Computed values

| compound | space group | case | functional | remark | result | measured |
|---|---|---|---|---|---|---|
| rhombohedral LaCe<sub>2</sub>Cu<sub>2</sub>Al<sub>7</sub> | R-3m | - | r²SCAN | - | Fermi-level DOS projected onto La 5d orbitals (per eV per La atom) 0.70; Fermi-level DOS projected onto La 4f orbitals (per eV per La atom) 0.073; Fermi-level DOS projected onto Ce 5d orbitals (per eV per Ce atom) 0.63; Fermi-level DOS projected onto Ce 4f orbitals (per eV per Ce atom) 1.54; Fermi-level DOS projected onto Cu 3d orbitals (per eV per Cu atom) 0.061; Fermi-level DOS projected onto Al 3p orbitals (per eV per Al atom) 0.24 | - |
| amorphous Si58Al42 oxynitride with 47% N | - | - | r²SCAN+rVV10 | a learned potential made the glass | harmonic heat capacity at 500 K 0.981 J g⁻¹ K⁻¹; harmonic heat capacity at 600 K 1.04 J g⁻¹ K⁻¹ | - |
| UAsSe | I4/mmm | - | SevenNet-l3i5 (machine-learned potential) | - | bulk modulus 85 GPa | UAsSe (P4/nmm): bulk modulus 99 GPa |
| Sr3CuGe3 | C2/m | - | r²SCAN | - | smallest germanium–germanium separation d<sub>min</sub> 2.48 Å; minimum copper–germanium bond distance d<sub>min</sub> 2.56 Å; minimum strontium–germanium bond distance d<sub>min</sub> 3.08 Å | - |
| trigonal Cu<sub>2</sub>ScAlO<sub>4</sub> | P-3m1 | - | r²SCAN | - | average Cu vibrational frequency ω<sub>av</sub> 160 cm⁻¹; average Sc vibrational frequency ω<sub>av</sub> 310 cm⁻¹; average Al vibrational frequency ω<sub>av</sub> 360 cm⁻¹; average O vibrational frequency ω<sub>av</sub> 484 cm⁻¹ | - |
| tetragonal MnIrCoAl | P4/nmm | - | SevenNet-0 (machine-learned potential) | - | ΔE vs. F-43m order 62.05 meV atom⁻¹ | - |
| orthorhombic Ba<sub>2</sub>SnN<sub>2</sub> | Cmce | - | r²SCAN | - | L* 59; CIE 1976 a* coordinate -1; CIELAB b* -4; CIELAB chroma C* 4 | - |
| triclinic RbPuO<sub>3</sub>(SeO<sub>3</sub>) | P1 | - | r²SCAN | - | magnitude of the spin contribution to the plutonium magnetic moment in the presence of SOC 0.91 Bohr magnetons; total spin magnetic moment with spin-orbit coupling 0.95 μB per formula unit | - |
| tetragonal Y<sub>3</sub>MgPt<sub>12</sub> | P4/mmm | - | r²SCAN | - | bulk modulus 190 GPa | - |
| K2ZnGeO4 | Pca21 | - | HSE | - | calculated E<sub>g</sub>^dir 4.86 eV; calculated SOC-corrected band gap 4.82 eV | - |
| tetragonal Ti<sub>2</sub>FeIr<sub>2</sub>CuGa<sub>2</sub> | P-4m2 | (001)-plane biaxial strain: -1.5% | AM05 | - | average DOS within approximately ±0.2 eV of the Fermi level 0.537 states/eV per atom; largest local spin magnetic moment μ<sub>spin</sub> 0.000 Bohr magnetons | - |
| orthorhombic CsPbBr<sub>3</sub> | Pnma | (001) slab, Br termination above Cs, from the bulk band edges | HSE | - | surface ionization potential 6.41 eV | CsPbBr3 (Pnma): surface ionisation energy 5.8 eV (film) |